DFT results

ScCu4Al (F-43m)
functional: DFT (LDA)
volume: 13 Å³ per atom

ScTe (P6_3/mmc), biaxial ε_∥ = +0.8%, (0001) plane
functional: PET-OMat-S (machine-learned potential)
volume: 26 Å³ per atom
lab value: unstrained ScTe (P63/mmc): volume 24.71 Å³/atom (293 K, diffraction)

Ga4Cr5Se12 (P2/m)
functional: r2SCAN+rVV10
volume: 22 Å³ per atom

Sr3Ag2Bi3 (Cmcm)
functional: r2SCAN+rVV10
volume: 31 Å³ per atom

BaPb3S4 (Cmmm)
functional: r2SCAN+rVV10
volume: 28 Å³ per atom

La2Zr2O5Te2 (I4/mmm), 6 GPa
functional: DFT-PBEsol
volume: 19 Å³ per atom

La3YbCu2O8 (P4mm)
functional: DFT (r2SCAN)
volume: 14 Å³ per atom

IrPS (P2_13), under uniaxial strain of +1.2% in the [001] direction
functional: MS0
volume: 15 Å³ per atom

Mg2AgZn16 (R3m)
functional: DFT (r2SCAN)
volume: 15 Å³ per atom

Ba2FeCmO6 (Fm-3m)
functional: r2SCAN+U
volume: 14 Å³ per atom

Au2RuCl6 (C2/c)
functional: r2SCAN+rVV10
volume: 24 Å³ per atom

SrCaCuGa (Amm2)
functional: DFT-PBEsol
volume: 27 Å³ per atom

YAuO2 (R-3m)
functional: SCAN+rVV10
volume: 16 Å³ per atom

Ti4NbSiSb2 (I4/mcm)
functional: DFT (r2SCAN)
volume: 18 Å³ per atom

ilmenite-type ZnSnO3 (R-3), +2.4% uniaxial strain along [0001]
functional: r2SCAN+rVV10
volume: 11 Å³ per atom

TiVN2 (P4/nmm)
functional: DFT (r2SCAN)
volume: 9 Å³ per atom

Mg3BN3 (P4/mmm)
functional: DFT (LDA)
volume: 10 Å³ per atom
lab value: Mg3BN3 (P63/mmc): volume 12.46 Å³/atom (diffraction)

Be3N2 (P6_3/mmc)
functional: DFT (r2SCAN)
volume: 7 Å³ per atom
lab value: Be3N2 (Ia-3): volume 6.75 Å³/atom (diffraction)

Mo6IrRh (Pm-3)
functional: AM05
volume: 15 Å³ per atom

MnSi2 (P4/mmm)
functional: hybrid DFT (HSE06)
volume: 13 Å³ per atom

MnB2 (P6/mmm), under uniaxial strain of -1.2% in the [0001] direction
functional: MACE-MPA-0 (machine-learned potential)
volume: 7 Å³ per atom
lab value: unstrained MnB2 (P6/mmm): volume 7.93 Å³/atom (diffraction)

Eu2Cu5Al5 (Pmmm)
functional: DFT (r2SCAN)
volume: 17 Å³ per atom

BaAl3Ge2 (C2/m)
functional: DFT (r2SCAN)
volume: 23 Å³ per atom

CaAl2Si2O8 (P-3c1)
functional: DFT (r2SCAN)
volume: 13 Å³ per atom
lab value: CaAl2Si2O8 (P-1): volume 12.87 Å³/atom (diffraction)

Hg3Zn2S5 (I-4m2), under uniaxial strain of +1% in the [001] direction
functional: PET-OMat-S (machine-learned potential)
volume: 24 Å³ per atom

TbB4 (P4/mbm)
functional: B3LYP
volume: 10 Å³ per atom
lab value: volume 10.22 Å³/atom (diffraction)

Ca2AuCu (Fm-3m)
functional: SevenNet-l3i5 (machine-learned potential)
volume: 23 Å³ per atom

K2Pb(BO3)2 (R-3m)
functional: DFT (r2SCAN)
volume: 13 Å³ per atom

NpMn2 (Fd-3m)
functional: DFT-PBEsol
remark: doubtful
volume: 13 Å³ per atom

RbSnS4 (P2_1/c)
functional: r2SCAN+rVV10
volume: 28 Å³ per atom

PdPtSi (Pnma)
functional: DFT (r2SCAN)
volume: 15 Å³ per atom

La3Mg2Co2 (C2/m)
functional: DFT (r2SCAN)
volume: 27 Å³ per atom